Computed values

| formula | space group | system | lab value | functional | remark | result |
|---|---|---|---|---|---|---|
| triclinic SrMgFe(PO₄)₂ | P1̄ | - | - | r²SCAN+U | - | convex hull distance ΔE_hull 8 meV per atom; mass per unit volume 3.84 g cm⁻³ |
| Al2SiO4F2 | P42/mnm | - | Al2SiO4F2 (topaz, Pnma): bulk modulus 170.1 GPa (single crystal, 293 K, Reuss value from single-crystal elastic constants) | r2SCAN meta-GGA | - | bulk elastic modulus 226 GPa |
| BaBi2O6 | P-31m | - | - | r2SCAN meta-GGA | - | bulk elastic modulus 77 GPa |
| K2NpS3 | C2/m | - | - | HSE06 hybrid DFT | - | calculated minimum direct energy gap 2.63 eV |
| In3Ga4P6As | R3m | +3% biaxial strain in the (0001) plane, other dimensions held | - | r2SCAN meta-GGA | - | me* 0.08 m₀ |
| rhombohedral NiIrPt₂ | R3m | - | - | r2SCAN meta-GGA | - | 3d-projected electron count per Ni site in the occupied bands 8.7; DOS-weighted average of E − EF over occupied Ni 3d states -2.14 eV; 5d-projected electron count per Ir site in the occupied bands 7.9; DOS-weighted average of E − EF over occupied Ir 5d states -3.51 eV; 5d-projected electron count per Pt site in the occupied bands 8.9; DOS-weighted average of E − EF over occupied Pt 5d states -3.66 eV |
| orthorhombic K₄SrP₂S₈ | Ibam | - | - | r²SCAN+rVV10 | - | convex hull distance ΔE_hull 0.0 meV per atom; energy of cohesion 3.77 eV/atom; mass per unit volume 2.43 g cm⁻³ |
| BaPb2S3 | Immm | - | - | r²SCAN+rVV10 | - | valence-band separation Ev1 − Ev2 0.52 eV |
| trigonal AgScS₂ | P3m1 | - | - | HSE06 hybrid DFT | - | calculated band gap Eg 2.57 eV |
| monoclinic K₂NaSbCl₆ | P2₁/c | - | - | r²SCAN+rVV10 | - | convex hull distance ΔE_hull 14 meV per atom; energy of cohesion 3.17 eV/atom; mass per unit volume 2.63 g cm⁻³; spin-orbit-corrected formation energy per atom -1.800 eV/atom |
| tetragonal lead tin fluoride | P4/mmm | - | - | r2SCAN meta-GGA | - | formation enthalpy -2.41 eV/atom |
| triclinic AgFeV₂O₇ | P1̄ | - | - | r²SCAN+U | - | single-crystal elastic constant C44 54.0 GPa; single-crystal elastic constant C55 32.1 GPa; single-crystal elastic constant C66 32.7 GPa; single-crystal elastic constant C14 4.6 GPa; single-crystal elastic constant C15 2.7 GPa; single-crystal elastic constant C16 1.4 GPa |
| YB₁₂ (100)/Ca₃WO₆ (010) interface | - | - | - | r²SCAN+rVV10 | - | minimum interfacial distance 1.37 Å; interface dipole 2.15 eV |
| orthorhombic K₃WS₄ | Pnma | - | - | r²SCAN+rVV10 | - | total magnetic moment per atom 0.00 Bohr magnetons per atom |
| Zn2P3Cl | C2/c | - | - | HSE06 hybrid DFT | - | calculated minimum direct energy gap 2.73 eV; calculated Eg^SOC 2.45 eV |
| tetragonal gallium(III) telluride | I4₁md | - | - | HSE06 with spin–orbit coupling | - | intrinsic electrical conductivity divided by the relaxation time at 900 K 0.0011 ×10¹⁸ per Ω m s |
| cubic lithium arsenide | Fm3̄m | - | Li3As (P63/mmc): volume 16.27 Å³/atom (diffraction) | DFT (PBEsol) | - | cell volume per atom 14.3 Å³ per atom |
| rhombohedral Ba₃GeO | R3̄ | (011̄5) surface plane | - | r2SCAN meta-GGA | - | electron work function 2.43 eV |
| trigonal K₃Li₂AlF₉ | P3̄m1 | - | - | r2SCAN meta-GGA | - | Al 3p contribution to N(EF) in states per eV per Al atom 0.00; F 2p contribution to N(EF) in states per eV per F atom 0.32 |
| cubic aluminum arsenide | - | (110) surface plane, 8.0 Å thick film | - | PBEsol+D3(BJ) | doubtful: it includes the strain energy of another functional's geometry | specific surface energy 1.06 J m-2 |
| Ca2Sc3Ge4 | Pnma | - | - | r2SCAN meta-GGA | - | zz component of the Ca electric-field-gradient tensor in its principal axis system 1.56 ×10²¹ V/m²; ηQ(Ca) 0.42; absolute value of eQV_zz/h at the calcium nucleus 1.54 MHz; max. NQR freq. (Ca) 0.323 MHz |
| rhombohedral Mg₂CoCr₃S₈ | R3̄m | - | - | r2SCAN meta-GGA | - | me* 0.72 m₀ |
| La₂O₂S (0001) contacted by Hf (0001), fit 2 | - | - | - | r²SCAN+rVV10 with HSE06 band edges | this method failed a lab check: a barrier's change between two metals on one substrate | Ec − EF at the interface 0.687 eV; EF − Ev at the interface 3.40 eV |
| rhombohedral Li₃SmTe₃ | R3̄ | - | - | r²SCAN+rVV10 | - | average Bader volume of Li 4.0 Å³; average Bader volume of Sm 20.0 Å³; average Bader volume of Te 54.3 Å³ |